MnGe₃I₈ (R3̄m) by r2SCAN+U+rVV10 -> magnetic moment 0.00 μB per atom
RaSrNBr (R-3m) by r2SCAN+rVV10 -> magnetic moment 0.00 μB per atom
VNiSb (P4/nmm) by r2SCAN meta-GGA -> magnetic moment 0.00 μB per atom
FeCoNiPt (Pmmm) by DFT (PBEsol) -> magnetic moment 1.39 μB per atom; vs lab value: Fe0.25Co0.25Ni0.25Pt0.25 (alloy, Fm-3m): saturation moment per atom = 1.464 μB (magnetization isotherm at 50 K)
Ba₄MnAs₄ (P4₂/nmc) by r2SCAN+rVV10 -> magnetic moment 0.33 μB per atom
CuC5NH5Cl3 (P-1) by r2SCAN+rVV10 -> magnetic moment 0.00 μB per atom
Mn2Fe2PdPt (P2/m) by optPBE-vdW (remark: not the ground state) -> magnetic moment 2.20 μB per atom
CoNi₄Ag₃ (P4mm), +3% biaxial strain in the (100) plane by v2-sregTM -> magnetic moment 0.52 μB per atom